Crystal	Space group	lab value	Method	Remark	Result
Fe8Ni3O18Te	Pc, no. 7	-	r2SCAN+U	-	maximum magnetic moment on an individual atom 3.90 Bohr magnetons; magnetisation μ_0M 0.00 T; ferromagnetic stabilization energy relative to the lowest competing magnetic order -175 meV per magnetic atom
F4MnTl	C2/c, no. 15	F4MnTl (phase not stated): ordered moment = 3.13 μB (for Mn, 1.34 K, neutron powder diffraction)	r2SCAN+U	the magnetic order is undecided	maximum magnetic moment on an individual atom 3.29 Bohr magnetons; magnetisation μ_0M 0.51 T; ferromagnetic stabilization energy relative to the lowest competing magnetic order 0.0 meV per magnetic atom
Mg5NiO6	C2/m	-	DFT-r2SCAN	-	maximum magnetic moment on an individual atom 1.64 Bohr magnetons; magnetisation μ_0M 0.00 T; ferromagnetic stabilization energy relative to the lowest competing magnetic order -1 meV per magnetic atom
Pt15OsSe16	Fmm2	-	DFT-r2SCAN	-	maximum magnetic moment on an individual atom 1.23 Bohr magnetons; magnetisation μ_0M 0.00 T; ferromagnetic stabilization energy relative to the lowest competing magnetic order -5 meV per magnetic atom
AgCs4CuF9H	Pmmm, no. 47	-	r2SCAN+U+rVV10	-	maximum magnetic moment on an individual atom 0.81 Bohr magnetons; magnetisation μ_0M 0.04 T; ferromagnetic stabilization energy relative to the lowest competing magnetic order -19 meV per magnetic atom
LiHg2Cd8RuS12	P1	-	r2SCAN+rVV10	-	maximum magnetic moment on an individual atom 0.50 Bohr magnetons; magnetisation μ_0M 0.00 T; ferromagnetic stabilization energy relative to the lowest competing magnetic order -10 meV per magnetic atom
HfMn6Sn6	P6/mmm	ordered moment = 2.18 μB (powder, for Mn, 2 K, neutron diffraction)	DFT-r2SCAN	-	maximum magnetic moment on an individual atom 3.59 Bohr magnetons; magnetisation μ_0M 0.00 T; Fermi-level spin polarization magnitude 0.00 %; ferromagnetic stabilization energy relative to the lowest competing magnetic order -30 meV per magnetic atom
Al6FeRh5	P-3m1, no. 164	-	DFT-r2SCAN	-	maximum magnetic moment on an individual atom 0.74 Bohr magnetons; magnetisation μ_0M 0.03 T; Fermi-level spin polarization magnitude 10 %; ferromagnetic stabilization energy relative to the lowest competing magnetic order 5 meV per magnetic atom
Li6Mn2ON2S	P4bm	-	DFT-r2SCAN	-	maximum magnetic moment on an individual atom 3.45 Bohr magnetons; magnetisation μ_0M 0.00 T; ferromagnetic stabilization energy relative to the lowest competing magnetic order -940 meV per magnetic atom
AlBaF7Mn	C2/c, no. 15	-	r2SCAN+U	-	maximum magnetic moment on an individual atom 4.23 Bohr magnetons; magnetisation μ_0M 0.00 T; ferromagnetic stabilization energy relative to the lowest competing magnetic order -6 meV per magnetic atom
manganese(III) oxide hydroxide	Cc, no. 9	-	r2SCAN+U	-	maximum magnetic moment on an individual atom 3.33 Bohr magnetons; magnetisation μ_0M 0.00 T; ferromagnetic stabilization energy relative to the lowest competing magnetic order -7 meV per magnetic atom
Ga7O28Si8Tc	P1, no. 1	-	DFT-r2SCAN	-	maximum magnetic moment on an individual atom 2.18 Bohr magnetons; magnetisation μ_0M 0.10 T
Gd6O12W	R-3, no. 148	-	DFT-r2SCAN	-	maximum magnetic moment on an individual atom 6.83 Bohr magnetons; magnetisation μ_0M 0.00 T; ferromagnetic stabilization energy relative to the lowest competing magnetic order -5 meV per magnetic atom
La3Hf4N3	P-3	-	DFT-r2SCAN	the magnetic order is undecided	maximum magnetic moment on an individual atom 0.24 Bohr magnetons; magnetisation μ_0M 0.01 T; Fermi-level spin polarization magnitude 7 %; ferromagnetic stabilization energy relative to the lowest competing magnetic order 0.0 meV per magnetic atom
CsCl-type HgMn	-	ordered moment = 3.9 μB (for Mn, neutron diffraction)	revTPSS	-	maximum magnetic moment on an individual atom 3.85 Bohr magnetons; magnetisation μ_0M 0.00 T; Fermi-level spin polarization magnitude 0.00 %; ferromagnetic stabilization energy relative to the lowest competing magnetic order -111 meV per magnetic atom
Mn3O6Sc	Ia-3, no. 206	-	DFT-r2SCAN	-	maximum magnetic moment on an individual atom 3.23 Bohr magnetons; magnetisation μ_0M 0.00 T; ferromagnetic stabilization energy relative to the lowest competing magnetic order -27 meV per magnetic atom